DFT results

Q: What does r2SCAN+rVV10 give for I41md NbP(001) on F-43m GaN(110)?
A: The shortest interatomic distance across the interface is 2.15 Å.

Task: estimate the r2SCAN + SOC result for K3ThCl7 (space group Cm).
Answer: valence-band spin-splitting energy 0.00 meV and magnitude of the conduction-band spin splitting 6 meV

Q: What does r2SCAN+rVV10 give for CaHg3Cl8 (space group Cm, No. 8)?
A: The average Bader volume of Ca is 13.2 Å3, the average Bader volume of Hg is 21.7 Å3 and the average Bader volume of Cl is 31.0 Å3.

Q: What does r2SCAN + SOC give for Au3NbTe4 (space group P-43m, No. 215) (remark: The undoped crystal's own electrons and holes change the coefficient by 10 μV/K or more up to 10¹⁸ per cm³ at 900 K, and the second set's often at heavier doping and lower temperature too. Those values hang on the gap, and on giving electrons and holes the same relaxation time. r2SCAN usually makes a gap too narrow. HSE06 gives these bands a gap of 1.46 eV)?
A: The S (undoped, τ ∝ 1/DOS, 600 K) is 898 μV K⁻¹ and the S (undoped, τ ∝ 1/DOS, 900 K) is 593 μV K⁻¹.

Q: What does r2SCAN + SOC give for KAgGeF6 (space group P312, No. 149)?
A: The r2SCAN+SOC band gap is 3.29 eV.

Q: What does DFT (PBEsol) give for Cd substituting for Co in FeCo2Ga (space group Fm-3m) (1 in 16)?
A: The average DOS within approximately ±0.4 eV of the Fermi level is 0.559 states/eV per atom, the spin polarization near E_F is -23.62 %, the total spin moment per cell is 38.96 μ_B and the highest spin moment of any atom is 2.775 μ_B.

Q: What does r2SCAN meta-GGA give for ZrTaNbIr (space group F-43m, No. 216)?
A: The density of electronic states at ε_F is 0.78 per eV per atom.

Task: estimate the r2SCAN+U result for NaIn2MoF8 (space group C2/m, No. 12).
Answer: net spin moment 0.25 Bohr magnetons per atom

Task: estimate the r2SCAN + SOC result for holes in BaGe2F6 (space group C2/c).
Answer: absolute Seebeck coefficient S(T = 300 K) at doping level N = 1e+18 cm⁻³ 622 μV K⁻¹, absolute Seebeck coefficient S(T = 300 K) at doping level N = 1e+19 cm⁻³ 424 μV K⁻¹, absolute Seebeck coefficient S(T = 300 K) at doping level N = 1e+20 cm⁻³ 231 μV K⁻¹ and absolute Seebeck coefficient S(T = 300 K) at doping level N = 1e+21 cm⁻³ 72 μV K⁻¹

Task: estimate the r2SCAN meta-GGA result for Sc6Sb2TeSe3 (space group C2/m, No. 12).
Answer: colour parameter L* 62, CIE a* 2, colour coordinate b* -4 and chroma C* 4

Q: What does DFT (PBEsol) give for V2Ti3Si4 (space group P2_1/c, No. 14) ((001) in-plane biaxial strain of +0.75%)?
A: The calculated band gap is 0.00 eV.

Q: What does r2SCAN+rVV10 give for ZrSb (space group P6_3/mmc, No. 194)?
A: The net spin moment is 0.00 Bohr magnetons per atom.

Q: What does BEEF-vdW give for Sc4Ir2Cu (space group R-3m)?
A: The average DOS within approximately ±0.2 eV of the Fermi level is 0.716 states/eV per atom.

Task: estimate the r2SCAN meta-GGA result for BiAlRuO6 (space group P4_2nm, No. 102).
Answer: net spin moment 0.00 Bohr magnetons per atom

Q: What does r2SCAN meta-GGA give for HoAgSe2 (space group I4_1md, No. 109) (remark: has imaginary modes; without LO-TO splitting)?
A: The highest phonon wavenumber at q = 0 (without LO–TO splitting) is 186 1/cm.

Task: estimate the r2SCAN meta-GGA result for Cu3MnSe2S2 (space group Cmm2, No. 35).
Answer: rms displacement of Cu along the a axis at 298 K 0.124 Å, RMS atomic displacement (Cu, b axis, 298 K) 0.127 Å, u_rms,∥c(Cu, 298 K) 0.126 Å, rms displacement of Mn along the a axis at 298 K 0.095 Å, RMS atomic displacement (Mn, b axis, 298 K) 0.097 Å and u_rms,∥c(Mn, 298 K) 0.096 Å

Task: estimate the r2SCAN meta-GGA result for K2BaOsO5 (space group Immm, No. 71).
Answer: magnitude of C_Q(Ba) 80.6 MHz and highest Ba NQR frequency 40.4 MHz

Q: What does r2SCAN meta-GGA give for V2CoAl (space group I4/mmm, No. 139) (remark: metallic, and in good metals electrons carry most of the heat)?
A: The Pugh ratio (K/G) is 1.77, the speed of longitudinal sound waves is 7.17 km/s, the S-wave velocity V_S is 4.07 km/s, the average elastic wave velocity v_m is 4.52 km/s, the Debye characteristic temperature is 578 K and the minimum phonon thermal conductivity is 1.6 W/m·K.

Task: estimate the r2SCAN meta-GGA result for Hf2InP (space group R3m, No. 160).
Answer: density of electronic states at ε_F 0.41 per eV per atom

Task: estimate the PBEsol+DMFT result for Ca3Cu2O5 (space group Immm) (+1% biaxial strain in the (010) plane).
Answer: largest long-lived d-shell local moment in the paramagnetic state 0.721 μ_B and maximum instantaneous local moment of a d shell 0.898 μ_B

Task: estimate the r2SCAN meta-GGA result for Sr3PtZn3 (space group Imm2).
Answer: median-to-maximum ratio of the plasma frequencies along the three principal axes 0.76, solar absorptance of a flat surface 36 %, visible light transmittance of a film 200 nm thick 0.00 %, −ε_1/ε_2 at 555 nm 0.86, reflectance at 555 nm 62 % and reflectance difference between polarizations at 555 nm 30 points

Task: estimate the r2SCAN+rVV10 with HSE06 band edges result for the orthorhombic BiInO3(100)/orthorhombic KO(110) interface.
Answer: valence-band offset (BiInO3 minus KO) -0.83 eV

Task: estimate the r2SCAN+rVV10 result for SrBi5O9 (space group P1, No. 1).
Answer: principal component of the electric field gradient at the strontium site 4.87 ×10²¹ V/m², EFG asymmetry parameter η at the Sr site 0.54, magnitude of C_Q(Sr) 35.9 MHz and highest Sr NQR frequency 5.84 MHz

Task: estimate the HSE06 hybrid DFT result for half-Heusler LiZnP.
Answer: cell volume per atom 15.7 Å³ per atom
When LiZnP (F-43m) is measured, the volume is 16.08 Å³/atom (diffraction).

Q: What does r2SCAN meta-GGA give for Mg2InN (10-10) (space group P6_3/mmc, No. 194) (outermost layer In (out of Mg2In), subsurface 2 Mg (out of Mg2In) and 2 N)?
A: The half the trace of the surface stress tensor (tensile positive) is 0.9 N/m.

Task: estimate the r2SCAN meta-GGA result for Y4Mg3Fe (space group P4/mmm, No. 123).
Answer: yttrium 4d density of states at the Fermi energy per eV per yttrium atom 1.20 and iron 3d density of states at the Fermi energy per eV per iron atom 1.60

Task: estimate the revTPSS result for Mo4Al3Ge5 (space group P1).
Answer: cell volume per atom 14.8 Å³ per atom

Q: What does r2SCAN meta-GGA give for YAg6Al4 (space group P-6m2, No. 187)?
A: The ε′(633 nm) is -6.5 and the ε″(633 nm) is 18.

Q: What does r2SCAN+rVV10 give for the hexagonal Nb2GaC(0001)/orthorhombic perovskite YScO3(110) interface (remark: this method failed a lab check: work of separation)?
A: The work of separation W_sep is 2.16 J m-2.

Q: What does r2SCAN meta-GGA give for Ti9NbAl2 (space group P4/mmm, No. 123)?
A: The principal component of the electric field gradient at the niobium site is -4.87 ×10²¹ V/m², the EFG asymmetry parameter η at the Nb site is 0.00, the magnitude of C_Q(Nb) is 37.7 MHz, the highest Nb NQR frequency is 6.28 MHz, the principal component of the electric field gradient at the aluminum site is 0.33 ×10²¹ V/m² and the EFG asymmetry parameter η at the Al site is 0.00.

Q: What does r2SCAN meta-GGA give for Fe8Co (space group I4/mmm, No. 139)?
A: The average on-site IFC (Fe) is 174 N/m and the average on-site IFC (Co) is 186 N/m.

Q: What does PBEsol+DMFT give for C12H11Cl3CoN6 (space group P-1, No. 2) (external pressure of 1 GPa)?
A: The largest long-lived d-shell local moment in the paramagnetic state is 2.831 μ_B and the maximum instantaneous local moment of a d shell is 2.864 μ_B.